Task: estimate the r2SCAN with HSE06 band edges result for iron on the antimony site ($\mathrm{Fe_{Sb}}$) in orthorhombic CdSbS$_2$Cl [Pnma] (remark: further charges may be stable).
Answer: PL band width W(300 K) for hole capture by the -1 state 0.34 eV

Q: What does r2SCAN+rVV10 give for tetragonal TiSnO$_3$ [I4/m]?
A: The band gap pressure coefficient is -94.6 meV/GPa, the theoretical band gap volume deformation potential is 5.60 eV, the theoretical direct band gap deformation potential ∂E$_g$,dir/∂ln V is 5.60 eV and the K is 59.2 GPa.
Experimentally, TiSnO3 (R-3) has a bulk modulus of 23 GPa (synchrotron powder diffraction in a diamond anvil cell to 19 GPa).

Q: What does r2SCAN+rVV10 give for hexagonal NpHBr$_2$ [P6$_3$/mmc]?
A: The conduction-band density-of-states effective mass is 16 mₑ, the conduction-band effective DOS at 300 K is 1.6e+21 cm⁻³, the energy offset of the next same-spin conduction band is 0.00 eV, the hole mass is 16 mₑ, the hole DOS mass m$_{dh}$ is 21 mₑ and the effective density of states for holes at T = 300 K is 2.5e+21 cm⁻³.

Task: estimate the r2SCAN+rVV10 result for monoclinic LiScBr$_4$ [P2/m].
Answer: V$_{zz}$(Li) 0.057 ×10²¹ V/m², EFG asymmetry parameter η at the Li site 0.05, abs(C$_Q$) for Li 0.055 MHz, maximum lithium nuclear quadrupole resonance (NQR) frequency 0.027 MHz, V$_{zz}$(Sc) -2.88 ×10²¹ V/m² and EFG asymmetry parameter η at the Sc site 0.13